Tungsten
First ionization potential: 7.86 eV

Titanium
First ionization potential: 6.83 eV

Boron
First ionization potential: 8.30 eV

Carbon
First ionization potential: 11.26 eV

Dysprosium
First ionization potential: 5.94 eV

Vanadium
First ionization potential: 6.75 eV